First-principles data

DFT (r2SCAN) gives fluorite-type LuH2 in Fm-3m (at 4 GPa) an electrical resistivity at 300 K of 12.8 μΩ·cm. In experiments on LuH2 (cubic fluorite, Fm-3m) at ambient pressure, the resistivity is 9.3 μΩ cm (295 K, four-probe resistivity). hybrid DFT (HSE06) gives c-boron nitride (-1% [110] uniaxial strain) a computed E<sub>g</sub>^dir of 10.44 eV. Experiment gives BN (hexagonal (h-BN), P63/mmc) a smallest direct gap of 6.45 eV (film, doped, 300 K, photocurrent excitation spectroscopy). DFT (PBEsol) predicts that Li<sub>2</sub>AlZn in Pmma, #51 (periodic 2/2 multilayer) has a V/N of 14.6 Å³ per atom. r²SCAN+rVV10 predicts that SrIn<sub>2</sub>C<sub>4</sub> in P6/mmm, #191 has a net spin moment of 0.00 μ_B/atom. r²SCAN+rVV10 predicts that LiBaPo3 in Cmcm has a V/N of 34.5 Å³ per atom. DFT (PBE) gives titanium monoaluminide in P-6m2, #187 (periodic 1/1 multilayer) a net spin moment of 0.00 μ_B/atom. DFT (PBE) gives LaScSb<sub>2</sub>O<sub>6</sub> in R3m, #160 a low-frequency dielectric constant of 10.8. revTPSS gives ordered InP<sub>0.5</sub>As<sub>0.5</sub> in P3m1, #156 a V/N of 27.2 Å³ per atom. rev-vdW-DF2 gives a 2D slab of GeSb<sub>2</sub>STe<sub>3</sub> in R3m, #160 (1L) an energy of cleavage of 0.37 J m⁻². DFT (r2SCAN) gives Cu<sub>2</sub>SiSeS<sub>2</sub> in Imm2, #44 a m<sub>h</sub>* along the heaviest direction of 14.35 m₀, an energy separation to the next band at the valence band maximum of 0.92 eV, a smallest splitting between the lowest and next conduction bands near the conduction band minimum of 1.73 eV, a minimum VB1–VB2 splitting over states near the VBM of 0.37 eV and a mean effective mass m* of the heavier charge carrier of 0.85 m₀. DFT (PBEsol) gives A15 trivanadium silicide a V/N of 12.6 Å³ per atom. In experiments on it, the volume is 13.03 Å³/atom (diffraction). PBE+SOC predicts that hexagonal lithium iodide ([11-20]–[0001] shear strain: +1.5%) has a strain-induced change in total energy of 0.084 meV per atom and a shearing stress of 0.055 GPa.